DFT results

Ba2Bi2O2S3 (C2/m) / a Pourbaix diagram (r2SCAN+rVV10, with tabulated energies of ions and oxides) / largest share of its atoms other than O and H that dissolve or leave as gas at pH 7 from −0.7 to 0.7 V: 71 % / volume of the solids with oxygen that it turns into where it is least stable at pH 7 from −0.7 to 0.7 V, over its own: 0.5 / largest driving force to decompose in water at pH 7 from −0.7 to 0.7 V: 1.45 eV per atom
KCuZnTe2 (I-4m2) / a Pourbaix diagram (r2SCAN, with tabulated energies of ions and oxides) / largest share of its atoms other than O and H that dissolve or leave as gas at pH 7 from −0.7 to 0.7 V: 80 % / volume of the solids with oxygen that it turns into where it is least stable at pH 7 from −0.7 to 0.7 V, over its own: 0.2 / largest driving force to decompose in water at pH 7 from −0.7 to 0.7 V: 0.91 eV per atom